CsICl6 (space group C2/c); r²SCAN+rVV10; volume: 30 A^3/atom
Au7K2Cs (space group Cmmm); DFT (r2SCAN); volume: 28 A^3/atom
WV2Ti (space group Fm-3m); DFT (r2SCAN); volume: 15 A^3/atom
TiW2Ga3 (space group Cmmm); MS-PBEl; volume: 15 A^3/atom
GeTa2Te6 (space group P-1); r²SCAN+rVV10; volume: 29 A^3/atom
FeAg2I4 (space group I-42m); DFT (r2SCAN); volume: 37 A^3/atom
Li3SnV4O12 (space group P1); r²SCAN+U; volume: 10 A^3/atom
Hg2MgTe3 (space group Cmc21); r²SCAN+rVV10; volume: 34 A^3/atom
Ga3AlBr6 (space group Cmc21); r²SCAN+rVV10; volume: 32 A^3/atom
SnBi2Te4 (space group R-3m); vdW-DF-cx; volume: 33 A^3/atom
SnRu8 (space group I4/mmm); DFT-PBEsol; volume: 14 A^3/atom
AlIn2GaTeSeS2 (space group Pm); DFT (LDA); volume: 23 A^3/atom
Mg2AsN3 (space group Cmc21); DFT (LDA); volume: 12 A^3/atom
Ir6ZrMg5 (space group Cmmm); DFT (r2SCAN); volume: 15 A^3/atom
Bi4SrO6Br2 (space group I4/mmm); rVV10; volume: 20 A^3/atom
Nb3VCN3 (space group P3m1); DFT (LDA); volume: 10 A^3/atom
CH4LaNaO7P2 (space group P21/c); r²SCAN+rVV10; volume: 11 A^3/atom; vs experiment: volume 10.98 Å³/atom (298 K, diffraction)
Ta12Os3Ir (space group I4/mmm); DFT (r2SCAN); volume: 17 A^3/atom
IrNi3Y2Ge4 (space group P-4m2); DFT (r2SCAN); volume: 16 A^3/atom
Ag3RbF6 (space group Cmmm); DFT (r2SCAN); volume: 17 A^3/atom
Ca4Ba2P2SbAs (space group I4mm); DFT (r2SCAN); volume: 37 A^3/atom
Zn3Cu3Ni5 (space group P1); DFT (r2SCAN); volume: 11 A^3/atom
Ti6C (space group P-31m); DFT-PBEsol; volume: 15 A^3/atom
ZnHgCd2S4 (space group R3m), uniaxial strain ε = +3% along [1-100]; DFT (r2SCAN); volume: 24 A^3/atom